According to r2SCAN+U, MgNiO2 (P4/nmm) (remark: without scattering by spins) has a BTE-calculated LTC along the a axis at room temperature using r2SCAN+U of 35.33 W/(m K), a κ_lat,b (300 K, BTE, r²SCAN+U) of 35.33 W/(m K), a r²SCAN+U Boltzmann transport lattice thermal conductivity κ_lat along [001] at room temperature of 22.82 W/(m K), a largest eigenvalue of κ_lat (r2SCAN+U, phonon BTE, T = 300 K) of 35.33 W/(m K) and a r2SCAN+U BTE mean phonon thermal conductivity at room temperature neglecting phonon-isotope scattering of 32.58 W/(m K).
According to r2SCAN+U, BaCu(AsO4)F (P2_12_12_1) (remark: without scattering by spins) has a BTE-calculated LTC along the a axis at room temperature using r2SCAN+U of 1.05 W/(m K), a κ_lat,b (300 K, BTE, r²SCAN+U) of 1.55 W/(m K), a r²SCAN+U Boltzmann transport lattice thermal conductivity κ_lat along [001] at room temperature of 1.62 W/(m K), a largest eigenvalue of κ_lat (r2SCAN+U, phonon BTE, T = 300 K) of 1.62 W/(m K) and a r2SCAN+U BTE mean phonon thermal conductivity at room temperature neglecting phonon-isotope scattering of 1.41 W/(m K).
According to r2SCAN+U, NiSn(BO3)2 (R-3) (remark: without scattering by spins) has a BTE-calculated LTC along the a axis at room temperature using r2SCAN+U of 18.34 W/(m K), a κ_lat,b (300 K, BTE, r²SCAN+U) of 18.34 W/(m K), a r²SCAN+U Boltzmann transport lattice thermal conductivity κ_lat along [001] at room temperature of 14.62 W/(m K), a largest eigenvalue of κ_lat (r2SCAN+U, phonon BTE, T = 300 K) of 18.34 W/(m K) and a r2SCAN+U BTE mean phonon thermal conductivity at room temperature neglecting phonon-isotope scattering of 17.83 W/(m K).
According to r2SCAN+U, ilmenite NiTiO3 (R-3) (remark: without scattering by spins) has a BTE-calculated LTC along the a axis at room temperature using r2SCAN+U of 12.01 W/(m K), a κ_lat,b (300 K, BTE, r²SCAN+U) of 12.01 W/(m K), a r²SCAN+U Boltzmann transport lattice thermal conductivity κ_lat along [001] at room temperature of 12.59 W/(m K), a largest eigenvalue of κ_lat (r2SCAN+U, phonon BTE, T = 300 K) of 12.59 W/(m K) and a r2SCAN+U BTE mean phonon thermal conductivity at room temperature neglecting phonon-isotope scattering of 12.32 W/(m K).
At the r2SCAN+U level, scheelite-type BaWO4 shows a BTE-calculated LTC along the a axis at room temperature using r2SCAN+U of 2.66 W/(m K), a κ_lat,b (300 K, BTE, r²SCAN+U) of 2.66 W/(m K), a r²SCAN+U Boltzmann transport lattice thermal conductivity κ_lat along [001] at room temperature of 2.26 W/(m K), a largest eigenvalue of κ_lat (r2SCAN+U, phonon BTE, T = 300 K) of 2.66 W/(m K), a phonon mean free path at 50% cumulative lattice thermal conductivity at room temperature (BTE, r2SCAN+U) of 20.1 nm and a r2SCAN+U BTE mean phonon thermal conductivity at room temperature neglecting phonon-isotope scattering of 2.53 W/(m K). When it is measured, the thermal conductivity is 2.32 W/(m K) (in the basal plane, at 323 K, by the laser flash method, on a single crystal) and the thermal conductivity is 2.26 W/(m K) (along c, at 323 K, by the laser flash method, on a single crystal).